Calculated properties

## Mn₂CoGe in F4̄3m, (001) biaxial strain, ε = -3%
HSE06 results
remark: doubtful: the run may have ended in a false, metastable or unconverged electronic or spin state
V/N: 13.4 A^3/atom

## LaY₂In (100) surface in I4̄m2, film thickness 4.8 Å
HSE06 results
density of states N(E) averaged over approximately EF ± 0.2 eV: 0.801 states/eV per atom

## Ba2V2Te2O11 in P21/m, (100) surface, ending in 2 O over 2 Ba, from the bulk band edges
r2SCAN results
conduction band minimum below the vacuum level: 2.31 eV

## Na₃Nd₂YTe₆ in C2/m
r2SCAN+rVV10 shifted to the HSE06 gap results
refractive index at 589 nm normal to the ab plane: 2.79
real part of the refractive index for E ∥ b at 589 nm: 3.10
na(589 nm): 3.10

## W₃Sr/a-HfO₂ interface
r2SCAN with HSE06 band edges results
remark: a learned potential made the glass; doubtful
φBp: 4.744 eV

## Ag₄SO₄ in I4̄2m
r2SCAN results
optical absorption per unit volume of a small spherical particle in water between 400 and 700 nm: 3.8 μm²/μm³
optical absorption per unit volume of a small spherical particle in water between 700 and 1350 nm: 21 μm²/μm³

## LiAlCl₄ (001) surface in P2₁/c, terminated by 2 Cl, with Li beneath, from the bulk band edges
r2SCAN results
surface ionisation energy: 8.29 eV

## CaSc₂O₄ in Fd3̄m
MACE-MPA-0+D3(BJ) (machine-learned potential) results
V/N: 13.4 A^3/atom
experiment: CaSc2O4 (Pnma): volume 11.80 Å³/atom (diffraction)